Simulation summary

We ran TM on CaHf4Zn5 in P4/mmm and found that its calculated band gap is 0.0 eV.

We ran HSE12 on NbVSe5 in P4/nmm and found that its calculated band gap is 0.0 eV.

We ran r2SCAN+rVV10 on Ba3PtAu2As3 in R32 and found that its calculated band gap is 0.0 eV.

When Ba2LaRuO6 in P-1 is calculated with HSE, the calculated band gap is 2.2 eV.

When the (010) face of Pb3Sn2Se5 in Immm (d_slab = 9.1 Å) is calculated with HSE, the calculated band gap is 1.0 eV.

We ran HSE on Cs2TlAsBr6 in Fm-3m and found that its calculated band gap is 1.3 eV.

We ran HSE on BaCuP in P63/mmc and found that its calculated band gap is 0.3 eV.

We ran r²SCAN on Ti6O2N in Pnnm and found that its calculated band gap is 0.0 eV.

When C10H11CrNO2 in P21/m is calculated with HSE, the calculated band gap is 4.1 eV.

We ran r²SCAN on Ba2PdAu3In4 in P-4m2 and found that its calculated band gap is 0.0 eV.

We ran HSE on Hf3N2 in P-3m1 and found that its calculated band gap is 0.0 eV.

When AuIrS2 in R-3m is calculated with HSE, the calculated band gap is 2.1 eV.

When CoNi2Li in P4/mmm (on the lattice of CoNi2Zn) is calculated with DFT-LDA, the calculated band gap is 0.0 eV.

We ran HSEsol on Ag2CO3 in P21/m (at 12 GPa) and found that its calculated band gap is 1.9 eV. Experimentally, Ag2CO3 (P21/m) has an optical gap of 2.36 eV (from a Tauc plot for an indirect gap, at an unstated temperature, by diffuse reflectance, on a powder).

When VMnCoGa in F-43m is calculated with r²SCAN, the calculated band gap is 0.0 eV.

When Bi4SnTe7 in P-3m1 is calculated with HSE (remark: without spin-orbit coupling), the calculated band gap is 0.8 eV.

When beta-BaZr(PO4)2 is calculated with HSE, the calculated band gap is 5.7 eV.

We ran rev-vdW-DF2 on ICl3 (iodine trichloride) in P-1 and found that its calculated band gap is 1.4 eV.

We ran r²SCAN on ScHfRhPd in F-43m and found that its calculated band gap is 0.0 eV.

When MgZnO2 in Pmmn (at 4 GPa) is calculated with M11, the calculated band gap is 10.9 eV. Experiment gives MgZnO2 (alloy, P63mc) a band gap of 4.5 eV (film).

We ran HSE on NaTl3W2O8 in P-3m1 and found that its calculated band gap is 4.5 eV.

We ran revPBE0 on YN in P63/mmc and found that its calculated band gap is 2.5 eV. Experiment gives YN (Fm-3m) a band gap of 1.5 eV.

When La4Sc2O9 in P-3m1 is calculated with HSE, the calculated band gap is 4.6 eV.

We ran HSE06+D3 on ThTe2 (thorium ditelluride) in P-3m1 and found that its calculated band gap is 1.6 eV.